compound; symmetry; case; expt.; theory; result
silver aluminum sulfide; No. 166; +2% biaxial strain parallel to (0001); unstrained AgAlS2 (P3m1): volume 18.14 Å³/atom (diffraction); rev-vdW-DF2; volume per atom 20.3 A^3/atom
Pt3Rh2Sc4; No. 12; -; -; r2SCAN; (ρλ)_max (worst transport axis) 20.3 ×10⁻¹⁶ Ω m²